Calculated properties

At the DFT-r2SCAN level, Ag2SiS3 (space group P21/c, monoclinic) (+3% strain applied along the [010] axis) shows a mean atomic volume of 21.6 Å³/atom.

At the PET-OMat-S (machine-learned potential) level, TaB2 (tantalum diboride) (space group R-3m, rhombohedral) shows a mean atomic volume of 9.8 Å³/atom. Measurements on TaB2 (P6/mmm) find a volume of 8.81 Å³/atom (diffraction).

According to r2SCAN+rVV10, K3Ta(O2)4 (space group I-42m) has a mean atomic volume of 14.6 Å³/atom.

At the DFT-PBEsol level, PtSi (space group Pmmn) shows a mean atomic volume of 14.5 Å³/atom. When PtSi (Pnma) is measured, the volume is 14.95 Å³/atom (diffraction).

At the rSCAN level, B2NP (space group Pmc21) (+2.4% biaxial strain in the (001) plane) shows a mean atomic volume of 9.0 Å³/atom.

According to optB86b-vdW, Sc2IrCu intermetallic (space group Fm-3m, cubic) has a mean atomic volume of 16.6 Å³/atom.

At the r2SCAN+rVV10 level, Sr2CeNpAs4 (space group P2/m) shows a mean atomic volume of 28.1 Å³/atom.

According to DFT-r2SCAN, MgRhPd14 intermetallic (space group Amm2, orthorhombic) has a mean atomic volume of 15.0 Å³/atom.

At the PET-OMat-S (machine-learned potential) level, YCdAl (space group Cmcm) shows a mean atomic volume of 23.0 Å³/atom.

At the DFT-r2SCAN level, YHOSe (space group P21/m, monoclinic) ((001) plane strained biaxially by -4.5%) shows a mean atomic volume of 15.9 Å³/atom.

According to r2SCAN+rVV10, Ge3Te2Se (space group P-3m1, trigonal) has a mean atomic volume of 24.6 Å³/atom.

According to DFT-PBEsol, Nb2Cr3Mo intermetallic (space group R-3m, rhombohedral) has a mean atomic volume of 14.3 Å³/atom.